With r2SCAN, we obtain for TaNb2Rh5 (Pbam) a ρλ figure of merit along the worst transport axis of 18.2 ×10⁻¹⁶ Ω m². With HSE06, we obtain for NaNiVO4 (Imma) a calculated E_g^dir of 4.43 eV. Calculations on BiGa2Al(BO3)4 (C2) with r2SCAN yield an elastic modulus c11 of 258 GPa, an elastic modulus c12 of 179 GPa, an elastic modulus c13 of 144 GPa, an elastic modulus c22 of 379 GPa, an elastic modulus c23 of 139 GPa and an elastic modulus c33 of 282 GPa. Calculations on MgSO4 (Cmcm) (at a temperature of 300 K) with r2SCAN yield an intragrain lattice thermal conductivity along a for a grain size of 100 nm of 10 W m-1 K-1, an intragrain lattice thermal conductivity along b for a grain size of 100 nm of 5.4 W m-1 K-1 and a lattice thermal conductivity along the c axis within a single 100 nm grain of 5.7 W m-1 K-1. Calculations on Ca8Te3SeCl8 (C2/m) with PBEsol yield an average electron effective mass of 0.69 m_0. Calculations on BeZnSi2P4 (I-4) (at 300 K) with r2SCAN yield a percentage ratio of third-order to harmonic forces under classical thermal sampling of 14, a four-phonon percentage of the total scattering rate of heat-carrying phonons of 5 and a wave-like tunneling share of κ_L in percent of 0.00. Calculations on MnIr3 (I4/mmm) with r2SCAN yield a V_zz(Mn) of -0.76 ×10²¹ V/m², an EFG asymmetry parameter η at the Mn site of 0.00, a magnitude of e²qQ/h at the Mn site of 6.06 MHz and a Mn NQR frequency ν_NQR (highest line) of 1.82 MHz. With HSE03, we obtain for Te substituting for P in a sheet of RhPCl2 (1 in 9) (remark: doubtful) an E_vac − E_CBM of 5.2 eV. With r2SCAN, we obtain for Fe2Co (P-3m1) (+3% isotropic strain within the (0001) plane) a minimum optical phonon frequency ω_min at the Γ point (imaginary modes negative) of 195.2 cm-1. With r²SCAN with spin–orbit coupling, we obtain for n-type conduction in Na2MgB4N4H20 (I41/a) a thermopower at 600 K for a doping level of 1e+18 cm⁻³ of -613 uV/K, a thermopower at 600 K for a doping level of 1e+19 cm⁻³ of -415 uV/K, a thermopower at 600 K for a doping level of 1e+20 cm⁻³ of -223 uV/K and a thermopower at 600 K for a doping level of 1e+21 cm⁻³ of -60 uV/K. With rev-vdW-DF2, we obtain for ilmenite FeTiO3 (R-3) a B_0 of 190 GPa. In the lab, FeTiO3 (R-3) shows a bulk modulus of 177 GPa (high-pressure X-ray diffraction). With HSE12s, we obtain for a sheet of HfSn2Se6 (P-31m) (2 layers) a calculated lowest direct bandgap of 1.298 eV. Calculations on Hf6MnAsP (P-6) (nonmagnetic calculation) with optPBE-vdW yield a DOS near E_F (about ±0.4 eV) of 0.826 states/eV per atom. Calculations on C6H6BrClKNO3S (P21/c) with r²SCAN+rVV10 shifted to the HSE06 gap yield a static index of refraction (electronic only) of 1.77, an optical permittivity ε_opt of 3.12, a 589 nm refractive index of 1.81, a long-wavelength Δn of 0.124, a 589 nm birefringence of 0.140 and an Abbe value of 27. Calculations on CoTi2WN5 (Cm) with r2SCAN yield an atomic volume of 10 Å³/atom. With r2SCAN, we obtain for PdS (P42/mmc) an elastic modulus c11 of 160 GPa, an elastic modulus c12 of 46.3 GPa, an elastic modulus c13 of 102 GPa, an elastic modulus c33 of 247 GPa, an elastic modulus c44 of 12.2 GPa and an elastic modulus c66 of 7.8 GPa. Calculations on YbAgGe (P-62m) with HSE06 yield an a of 7.113 angstrom and a unit-cell edge length c of 4.437 angstrom. In experiments on it, a = 7.05, c = 4.14 Å (ZrNiAl type, 298 K). With LDA, we obtain for Pb3SSe2 (C2/c) a shear modulus (VRH average) of 34.94 GPa, a VRH-averaged elastic modulus E of 87.96 GPa, a ν_VRH of 0.259, a longitudinal sound speed in the polycrystalline material of 3.538 km s⁻¹, an aggregate shear-wave velocity V_S of 2.019 km s⁻¹ and a Debye temperature (elastic) of 224.9 K. Calculations on Ti4ZnGa5 (P4/m) with r2SCAN (remark: metallic, and in good metals electrons carry most of the heat) yield a K/μ of 1.50, a speed of sound (longitudinal) of 5.86 km s⁻¹, a transverse speed of sound of 3.48 km s⁻¹, an average sound velocity of 3.85 km s⁻¹, a θ_D of 461 K and an amorphous limit of the lattice thermal conductivity of 1.2 W m-1 K-1. With r²SCAN+rVV10 shifted to the HSE06 gap, we obtain for Cs2RbMgI5 (Immm) a static index of refraction (electronic only) of 1.81, an optical permittivity ε_opt of 3.27, a 589 nm refractive index of 1.86, a long-wavelength Δn of 0.016, a 589 nm birefringence of 0.017 and an Abbe value of 24. With r2SCAN, we obtain for MoRu2B4 (Immm) (remark: metallic, and in good metals electrons carry most of the heat) a K/μ of 2.02, a speed of sound (longitudinal) of 7.87 km s⁻¹, a transverse speed of sound of 4.30 km s⁻¹, an average sound velocity of 4.79 km s⁻¹, a θ_D of 680 K and an amorphous limit of the lattice thermal conductivity of 2.1 W m-1 K-1. With HSE06, we obtain for AlVTe2O8 (P21/c) (on the r2SCAN+rVV10 structure) a calculated bandgap energy of 3.9 eV. When it is measured, the band gap is 2.9 eV (UV-vis diffuse reflectance). With r2SCAN, we obtain for LuAgGe (P-62m) a density of 10.04 g/cm^3, a ΔE vs. competing phases of -57 meV per atom, a cohesive energy (E_coh) of 4.33 eV atom⁻¹ and a density of states at the Fermi level of 0.10 per eV per atom. With r²SCAN+rVV10 with HSE06 band edges, we obtain for LaYO3(001) on FeSi(110) a ΔE_v (LaYO3 relative to FeSi) of -3.68 eV and a ΔE_c (LaYO3 relative to FeSi) of 1.22 eV.